DFT results

At the DFT-r2SCAN level, Ra2RhNbO6 (Fm-3m) shows an electrons per atom (filled shells, Rh 4d) of 7.3, a band centre from the valence band top (filled shells, Rh 4d) of -2.45 eV, an electrons per atom (filled shells, Nb 4d) of 2.7, a band centre from the valence band top (filled shells, Nb 4d) of -4.43 eV, an electrons per atom (filled shells, O 2p) of 5.1 and a band centre from the valence band top (filled shells, O 2p) of -3.17 eV.
According to r2SCAN with HSE06 band edges, the point defect Hᵢ in Na₄MgTeO₆ (C2, No. 5) has a unpaired electrons (charge +1) of 0.00, a unpaired electrons (charge 0) of 1 and a unpaired electrons (charge -1) of 0.00.
According to HSE06 + SOC, conduction-band electrons in m-Li₂ZrO₃ has a Seebeck coefficient at 900 K (doping 1e+18 per cm³) of -663 μV/K, a Seebeck coefficient at 900 K (doping 1e+19 per cm³) of -466 μV/K, a Seebeck coefficient at 900 K (doping 1e+20 per cm³) of -277 μV/K and a Seebeck coefficient at 900 K (doping 1e+21 per cm³) of -129 μV/K.
At the r2SCAN + SOC level, KBaInF6 (P-31c) shows a valence spin splitting of 0.00 meV, a valence spin splitting coefficient α of 0.00 eV Å, a conduction spin splitting of 0.00 meV and a conduction spin splitting coefficient α of 0.00 eV Å.
According to DFT-HSE06, Li₂O (P4₂/mnm, No. 136) has a calculated band gap of 5.21 eV. Experiment gives Li2O (Fm-3m) a band gap of 8.0 eV.
According to r2SCAN+rVV10, PbC₁₂N₄H₁₀Br₂ (P1̄, No. 2) has a bulk modulus of 12 GPa.
According to DFT-r2SCAN, UCoGa₅ (P4/mmm, No. 123) (+2% strain applied along the [001] axis) has a mean transverse strain of -0.528 %.
At the r2SCAN + SOC level, NaInF₄ (P3₁, No. 144) shows a r2SCAN gap with the coupling of 5.16 eV.
At the PBE0 level, KYbSiS4 (P21) shows a calculated band gap of 2.91 eV. Experimentally, KYbSiS4 (monoclinic) has a band gap of 2.34 eV (single crystal).
At the r2SCAN + SOC level, SrAg₂SiSe₃S (P1, No. 1) shows a valence spin splitting of 0.00 meV, a conduction spin splitting of 0.00 meV and a conduction spin splitting coefficient α of 0.08 eV Å.
At the DFT-r2SCAN level, Ba₃MgSn₂O₉ (P3̄m1, No. 164) shows a mean Bader charge (Ba) of 1.59 e, a mean Bader charge (Mg) of 1.77 e, a mean Bader charge (Sn) of 2.56 e and a mean Bader charge (O) of -1.30 e.
According to HSE06 + SOC, electrons in scheelite SrWO4 (I41/a) has a highest power factor over relaxation time (300 K) of 9.5 ×10¹⁰ W/(m K² s), a highest power factor over relaxation time (600 K) of 19 ×10¹⁰ W/(m K² s) and a highest power factor over relaxation time (900 K) of 21 ×10¹⁰ W/(m K² s).